FeCo2AlC (space group P4/mmm) | r²SCAN | intraband plasma frequency 2.63 eV | root-mean-square Fermi velocity 2.94 ×10⁵ m/s | ρ_0λ product 21.0 ×10⁻¹⁶ Ω m² | minimum plasma energy ħω_p 2.08 eV | maximum Drude plasma frequency 3.49 eV | resistivity × MFP along the best axis 12.0 ×10⁻¹⁶ Ω m²
CsKRuO4 (space group P21/m) | HSE06 | maximum absolute local magnetic moment on Ru (atomic-sphere integration) 0.83 μB | maximum absolute local magnetic moment on O (atomic-sphere integration) 0.18 μB
YbNiAl2 (space group Cmcm) | r²SCAN | single-crystal elastic constant C44 50.4 GPa | single-crystal elastic constant C55 93.3 GPa | single-crystal elastic constant C66 48.5 GPa
La2Ni3IrP4 (space group P-4m2) | r²SCAN | principal EFG component V_zz at the La site 2.02 ×10²¹ V/m² | η_Q(La) 0.97 | magnitude of the La quadrupole coupling constant 10.1 MHz | highest La NQR frequency 1.94 MHz
Ca4GeN4 (space group P21/c), Ge-on-N antisite defect, site 4e at 0.4 0.52 0.61 | r2SCAN with HSE06 band edges (remark: further charges may be stable) | zero-phonon line energy E_ZPL for capture of a hole by the defect with charge -1 1.83 eV | Franck-Condon shift d_FC for capture of a hole by a center of charge -1 0.52 eV | average phonon energy ⟨ħω⟩ for hole trapping at a defect of charge -1 48 meV | E_em (radiative h⁺ capture, initial charge -1) 1.31 eV
Pb2Mg6Se4Te3S (space group Fmm2), -2% biaxial strain in the (001) plane | MS0 | theoretical bandgap energy 1.52 eV
SrIrIn3Ga (space group Pmma) | r²SCAN | Ir 5d orbital occupancy per atom 8.1 | E_F-referenced center of mass of the occupied Ir 5d partial DOS -2.76 eV | In 5s orbital occupancy per atom 1.2 | E_F-referenced center of mass of the occupied In 5s partial DOS -5.52 eV | In 5p orbital occupancy per atom 2.2 | E_F-referenced center of mass of the occupied In 5p partial DOS -2.83 eV
Cs2HgOH (space group P21/m) | r2SCAN+rVV10 | intraband plasma frequency 2.52 eV | root-mean-square Fermi velocity 4.14 ×10⁵ m/s | ρ_0λ product 33.7 ×10⁻¹⁶ Ω m² | minimum plasma energy ħω_p 0.95 eV | maximum Drude plasma frequency 3.72 eV | resistivity × MFP along the best axis 15.8 ×10⁻¹⁶ Ω m²
wurtzite ZnTe (space group P63mc) | DD-RSH-CAM | theoretical bandgap energy 2.51 eV; vs experiment: ZnTe (P63mc): band gap = 2.3 eV (nanostructure, micro-photoluminescence of single nanowires at room temperature)
La2Fe2GeSi (space group P4mm), neutral vacant Fe site, 24-atom cell, from the pure elements | SCAN (remark: doubtful: it includes the strain energy of another functional's geometry) | formation energy 0.79 eV
CsInP2S7 (space group C2) | r2SCAN+rVV10 | E above hull 0.0 meV atom⁻¹ | E_coh 3.59 eV per atom | calculated density 3.10 g/cc
MgCoFe4O8 (space group R3m), at 300 K | r2SCAN+U | lattice component of thermal conductivity (κ_l) 19 W/(m K) | κ_L (isotopically pure) 19 W/(m K) | lattice thermal conductivity including grain-boundary scattering (100 nm grains) 8.4 W/(m K) | lattice thermal diffusivity (D_lat) 6.4 mm²/s | C_V 2.98 MJ/(m³ K) | heat-capacity-weighted anharmonic linewidth (% of frequency) 1.6
Mg2SeS (space group P3m1), F atom occupying a S lattice site, in the growth that favours it most | r2SCAN with HSE06 band edges | formation energy for E_F in the middle of the band gap 0.78 eV
Rb2LiPbBr5 (space group Cmc21) | r2SCAN+rVV10 | ⟨q_Bader⟩(Rb) 0.84 e | ⟨q_Bader⟩(Li) 0.90 e | ⟨q_Bader⟩(Pb) 1.19 e | ⟨q_Bader⟩(Br) -0.76 e
h-LuFeO3 (space group P63cm) | r2SCAN+U | E_f -2.84 eV per atom
Li2InGaO4 (space group P2/m) | r²SCAN | E above hull 67 meV atom⁻¹ | E_coh 4.49 eV per atom | calculated density 5.52 g/cc
Ca2Zn7Ga (space group P-4m2) | r²SCAN | bare Drude plasma energy 6.48 eV | lowest principal unscreened plasma frequency 5.63 eV | lowest plasmon energy 12.16 eV | plasmonic figure of merit −ε′/ε″ at 633 nm 0.86 | absorptance averaged over the solar spectrum in the opaque limit 26 % | visible transmittance T_vis at a film thickness of 10 nm 28 %
YMnCl6 (space group C2) | r2SCAN+U+rVV10 shifted to the HSE06 gap | 589 nm refractive index for polarization 45° off the c-axis 1.87 | real part of the refractive index for E ∥ b at 589 nm 1.91 | n (λ = 589 nm, E at 27° to a) 2.18
MoCrP2 (space group Pmn21) | r²SCAN | shear modulus 105 GPa | elastic modulus (E) 244 GPa
BaCo2(PO4)2 (space group P-3) | r2SCAN+U | antiferromagnetic ordering temperature 1.8 K | mean-field estimate of the ordering temperature 6.0 K | asymptotic Curie temperature -10 K | magnon bandwidth 0.85 meV | maximum spin-wave velocity 0.21 km s⁻¹; vs experiment: BaCo2(PO4)2 (trigonal BaMg2(AsO4)2 type, R-3): Néel temperature = 3.8 K (polycrystal, helical structure, coexisting with collinear antiferromagnetic one)
PdSnF6 (space group P-31c) | r²SCAN | average Bader volume per Pd atom 14.8 Å^3 | average Bader volume per Sn atom 9.3 Å^3 | average Bader volume per F atom 14.3 Å^3
P42/mnm IrO2(100) on Cmcm La3TaO7(001) | r2SCAN+rVV10 | shortest interatomic distance across the interface 1.99 Å | interfacial dipole shift 0.558 eV
AgMg2GaSe4 (space group I-42m) | r²SCAN | lattice contribution to the thermal conductivity along a at 300 K (Boltzmann transport, r2SCAN functional) 2.61 W/(m K) | BTE-calculated b-direction phonon thermal conductivity κ_ph at 300 K in r2SCAN 2.61 W/(m K) | lattice contribution to the c-axis thermal conductivity at 300 K from Boltzmann transport theory at the r2SCAN level 2.44 W/(m K) | MFP below which phonons contribute 50% of κ_lat at 300 K (r²SCAN, BTE) 66.6 nm | r2SCAN-BTE orientationally averaged lattice thermal conductivity at 300 K in the isotopically pure limit 2.60 W/(m K) | Γ_4ph/Γ_total of heat-carrying phonons at 300 K (r2SCAN, BTE) 22.7 %
TlCuZrS3 (space group Cmcm) | r2SCAN + SOC (remark: The undoped crystal's own electrons and holes change the coefficient by 10 μV/K or more up to 10¹⁹ per cm³ at 900 K, and the second set's often at heavier doping and lower temperature too. Those values hang on the gap, and on giving electrons and holes the same relaxation time. r2SCAN usually makes a gap too narrow) | thermoelectric power of the undoped crystal at 600 K with density-of-states scattering 230 uV/K | thermoelectric power of the undoped crystal at 900 K with density-of-states scattering 169 uV/K
Fe2SBr2 (space group P21/m) | r2SCAN+rVV10 | largest atomic magnetic moment 3.53 μB | magnetisation μ_0M 0.00 T | energy change from FM to the most stable non-FM ordering -165 meV per magnetic atom
CoRh4Ga5 (space group P4/mmm) | r²SCAN | Fermi-level DOS projected onto Co 3d orbitals (per eV per Co atom) 0.48 | Fermi-level DOS projected onto Rh 4d orbitals (per eV per Rh atom) 0.31 | Fermi-level DOS projected onto Ga 4s orbitals (per eV per Ga atom) 0.042 | Fermi-level DOS projected onto Ga 4p orbitals (per eV per Ga atom) 0.12
NaLiRaSnSe4 (space group I-4), +1.2% uniaxial strain along [001] | PET-MAD-S 1.6 (machine-learned potential) | V/N 30.1 Å³/atom
Y2MnO4(AsO4) (space group I-4m2) | r2SCAN+U | Pugh's ductility index (B/G) 2.49 | longitudinal wave velocity 6.77 km s⁻¹ | transverse sound velocity 3.46 km s⁻¹ | mean sound velocity v_m 3.87 km s⁻¹ | Debye characteristic temperature 489 K | lower limit of lattice thermal conductivity 1.4 W/(m K)
AlSnS2 (space group P3m1) | r2SCAN+rVV10 | E_f -0.84 eV per atom
Nb4Zn3 (space group P6/mmm), on the lattice of Nb4Al3 | r²SCAN (remark: doubtful) | average DOS within approximately ±0.2 eV of the Fermi level 0.573 states/eV per atom
Co3NiGeSi3 (space group R3) | LDA | average DOS within approximately ±0.2 eV of the Fermi level 0.394 states/eV per atom
Zn(NH3)CO3 (space group Pna21), native O interstitial, in equilibrium with the phases into which the crystal would decompose | r2SCAN+rVV10 with HSE06 band edges | defect formation energy at the valence band maximum (q = 0) 3.77 eV | defect formation energy at the valence band maximum (q = -1) 6.86 eV | defect formation energy at the valence band maximum (q = -2) 9.95 eV